chromium sulfide chloride [P-3, No. 147] | r²SCAN+rVV10 | density 3.44 g/cm³ | energy above competing phases 18 meV/atom | cohesive energy 3.99 eV/atom
Ni3Pd4H2 [I-4m2], u: 7.0, double counting: fixed, kelvin: 600 | PBEsol+DMFT at 600 K with U = 7 eV and a fixed double counting, paramagnetic | paramagnet's gap by DMFT 0.0 eV | paramagnet's largest lasting local moment along one axis by DMFT 0.7 μB | largest instantaneous local moment along one axis by DMFT 1.07 μB
Al5P3As2 [I-4m2, No. 119], -2.25% biaxial strain in the (110) plane, other dimensions held | DFT (PBEsol) (remark: doubtful) | mean electronic relative permittivity 8.658 | long-wavelength refractive index (mean over directions) 2.942
BaAlGe [I41md, No. 109] | PET-OMat-S (machine-learned potential) | energy of formation -0.42 eV/atom
AlBN2 [Cmm2] | HSE06@PBE | calculated smallest direct gap 3.604 eV
MoMnGe [F-43m, No. 216], double counting: fixed, kelvin: 600 | PBEsol+DMFT at 600 K with a fixed double counting, paramagnetic | paramagnet's gap by DMFT 0.0 eV | mass enhancement by DMFT 2.0 | electronic heat capacity coefficient γ by DMFT, per formula unit 20.2 mJ/(mol K²) | paramagnet's largest lasting local moment along one axis by DMFT 0.9 μB | largest instantaneous local moment along one axis by DMFT 2.07 μB
ZrNi2P2 [I4/mmm, No. 139] | r2SCAN meta-GGA | bulk modulus 189 GPa
LiBiSe2 [R-3m, No. 166] | r²SCAN+rVV10 (remark: without LO-TO splitting) | top optical phonon 233 cm-1
NbAlN2 [P3m1] | r2SCAN meta-GGA | density of states within about 0.2 eV of the Fermi level 0.442 states/eV per atom | mean Fermi velocity 3.015 10⁵ m/s | Drude plasma energy (mean over directions) 3.178 eV | Drude plasma energy (in the basal plane) 3.167 eV | Drude plasma energy (along c) 3.199 eV | resistivity times mean free path, ρλ (mean over directions) 16.48 10⁻¹⁶ Ω m²
PtCuSi [Pnma] | r2SCAN meta-GGA | density 11.06 g/cm³ | energy above competing phases 70 meV/atom | cohesive energy 5.14 eV/atom | states at Fermi level 0.28 per eV per atom
FeCoNiGe [F-43m, No. 216] | r2SCAN meta-GGA | largest atomic moment 3.05 μB | magnetisation 0.00 T | size of the spin polarisation at Fermi level 0.0 % | lead of parallel spins over the best other order -10 meV per magnetic atom
hexagonal close-packed zinc | DFT-LDA | volume 13.0 Å³/atom; vs expt.: volume = 15.21 Å³/atom (diffraction)
rutile HfO2 [P42/mnm] | HSE06 hybrid DFT | calculated smallest direct gap 5.753 eV; vs expt.: HfO2 (phase not stated): smallest direct gap = 5.9 eV
K2IrO2 [I4/mmm, No. 139] | r2SCAN meta-GGA | net moment 0.60 μB/atom
LaGa2 [P6/mmm] | DFT (PBE) | volume 24.2 Å³/atom; vs expt.: volume = 23.79 Å³/atom (diffraction)
Rb2GeCl2F4 [I4/mmm] | r2SCAN meta-GGA | energy of formation -2.52 eV/atom
calcite-type zinc carbonate | r2SCAN meta-GGA | hole mass in the heaviest direction 3.59 mₑ | holes' distance to the next band at their edge 0.95 eV | least vertical distance from the electrons' band to the next, near its edge 0.18 eV | holes' least distance to the next band, among the states near their edge 0.37 eV
CaPd2Si2 [I4/mmm] | DFT (PBE) | density of states within about 0.2 eV of the Fermi level 0.532 states/eV per atom
Rb2CoO3 [Cmcm, No. 63] | r²SCAN+rVV10 | volume 16.2 Å³/atom
ZnBeSe2 [I-42d, No. 122] | a calculation of effective masses (r²SCAN on HSE06's structure, without spin-orbit coupling) | hole mass in the lightest direction 0.65 mₑ | hole mass in the heaviest direction 0.66 mₑ | holes' distance to the next band at their edge 0.03 eV | electrons' least distance to the next band, among the states near their edge 0.02 eV | holes' least distance to the next band, among the states near their edge 0.00 eV
GaBP2 [P-4m2, No. 115], +2% biaxial strain in the (001) plane | SevenNet-l3i5 (machine-learned potential) | volume 15.3 Å³/atom
YRuAsO [P4/nmm, No. 129] | isotropic Eliashberg theory in PBEsol | superconducting temperature by isotropic Eliashberg theory 0.0 K
CsNa2Au3As2 [R-3m, No. 166] | r²SCAN+rVV10 | density 7.62 g/cm³ | cohesive energy 3.06 eV/atom
MgGa2 [P-62m] | PBEsol with the coupling to phonons | Sommerfeld coefficient γ 3.50 mJ/(mol K²)
(331) NaAcTe2 surface [Fm-3m, No. 225] | r²SCAN+rVV10 | surface energy 0.46 J/m2
Li2SeO4·H2O [P21, No. 4] | G0W0 with the Bethe-Salpeter equation (from r²SCAN) | calculated optical gap by G0W0 and the Bethe-Salpeter equation 6.10 eV | energy of the lowest direct exciton by G0W0 and the Bethe-Salpeter equation 6.15 eV | calculated binding energy of the exciton that the optical gap counts 2.20 eV
TiFe6Al6 [Immm] | r2SCAN meta-GGA | volume 13.4 Å³/atom
AuZnAs [F-43m, No. 216] | LAK | volume 20.5 Å³/atom
CaMgRhH6 [F-43m] | r2SCAN meta-GGA | net moment 0.00 μB/atom
(111) L12 TiIr3 surface | r2SCAN meta-GGA | surface energy 2.72 J/m2
alpha-TiO [C2/m] | PBEsol+DMFT at 600 K, paramagnetic | mass enhancement by DMFT 1.3 | electronic heat capacity coefficient γ by DMFT, per formula unit 1.6 mJ/(mol K²) | largest instantaneous local moment along one axis by DMFT 1.48 μB | paramagnet's largest lasting local moment along one axis by DMFT 0.2 μB | paramagnet's gap by DMFT 0.0 eV
NaCl-type tin selenide | DFT (PBEsol) | shear modulus (Hill average) 29.66 GPa | Young's modulus (Hill average) 75.57 GPa | elastic constant C11 146.0 GPa | elastic constant C12 10.63 GPa | elastic constant C44 15.79 GPa | Poisson's ratio (Hill average) 0.274; vs expt.: SnSe (Pnma): Poisson's ratio = 0.37 (ultrasonic pulse echo); SnSe (α, Pnma): shear modulus = 16 GPa, Young's modulus = 39 GPa